{"compound": "Au₀.₂₇₈Bi₁.₇₂₂Se₃", "space_group": "#166", "system": "random alloy", "method": "r2SCAN+rVV10", "volume [Å³/atom]": 28.6}
{"compound": "tetragonal ZrTe₄", "space_group": "#124", "method": "HSE06", "volume [Å³/atom]": 31.8}
{"compound": "monoclinic ordered CsAcSe₀.₅S₁.₅", "space_group": "#6", "method": "r²SCAN", "volume [Å³/atom]": 36.2}
{"compound": "Pt2ZrGa", "space_group": "P63/mmc", "method": "r²SCAN", "volume [Å³/atom]": 17.2}
{"compound": "orthorhombic Cs₂LaF₅", "space_group": "#62", "method": "PBE0", "volume [Å³/atom]": 25.3}
{"compound": "tetragonal NaRbSe", "space_group": "#129", "method": "PET-OMat-S (machine-learned potential)", "volume [Å³/atom]": 35.9}
{"compound": "monoclinic Au₂CdSiS₃Te", "space_group": "#8", "method": "HSE06", "volume [Å³/atom]": 24.4}
{"compound": "orthorhombic Y₂CoRhGa₄", "space_group": "#38", "method": "r²SCAN", "volume [Å³/atom]": 17.7}
{"compound": "orthorhombic CsAl₃P₆O₂₀", "space_group": "#41", "expt.": "volume 13.50 Å³/atom (diffraction)", "method": "r²SCAN", "volume [Å³/atom]": 13.7}
{"compound": "Hf4Mn2In5", "space_group": "P2/m", "method": "r²SCAN", "volume [Å³/atom]": 20.6}
{"compound": "orthorhombic Sc₃Mg₂Ir", "space_group": "#65", "method": "r²SCAN", "volume [Å³/atom]": 20.6}
{"compound": "rhombohedral La₂Ni₁₆Ga", "space_group": "#160", "method": "r²SCAN", "volume [Å³/atom]": 12.9}
{"compound": "tetragonal BaLaBiCuO₅", "space_group": "#99", "method": "r²SCAN", "volume [Å³/atom]": 16.2}
{"compound": "SrGaS3", "space_group": "C2", "method": "r²SCAN", "volume [Å³/atom]": 24.1}
{"compound": "orthorhombic Ba₃ScRhBi₄", "space_group": "#19", "method": "r²SCAN", "volume [Å³/atom]": 35.8}
{"compound": "Pd2CuSn4", "space_group": "R-3m", "system": "at 4 GPa", "method": "r2SCAN+SOC", "volume [Å³/atom]": 20.0}
{"compound": "monoclinic ScCl₂Br", "space_group": "#12", "method": "optB88-vdW", "volume [Å³/atom]": 26.2}
{"compound": "orthorhombic In₃B₂As₅", "space_group": "#44", "method": "GGA-PBEsol", "volume [Å³/atom]": 21.4}
{"compound": "orthorhombic RuGa₂", "space_group": "#70", "system": "(100) plane strained biaxially by +1%", "method": "r2SCAN-L", "volume [Å³/atom]": 14.4}
{"compound": "Zr4C3", "space_group": "Pm-3m", "method": "r²SCAN", "volume [Å³/atom]": 14.8}
{"compound": "KSr(CO3)2", "space_group": "C2/c", "method": "r²SCAN", "volume [Å³/atom]": 15.0}
{"compound": "rhombohedral ordered Ga₀.₈Al₀.₂P₀.₆Sb₀.₄", "space_group": "#160", "method": "HSE06", "volume [Å³/atom]": 23.6}
{"compound": "monoclinic ordered Cd₀.₅Hg₀.₅S₀.₅Te₀.₅", "space_group": "#8", "method": "r²SCAN", "volume [Å³/atom]": 30.2}
{"compound": "Zr2OsCo", "space_group": "R-3m", "system": "-1.5% biaxial strain in the (110) plane", "method": "r²SCAN", "remark": "not the ground state", "volume [Å³/atom]": 16.9}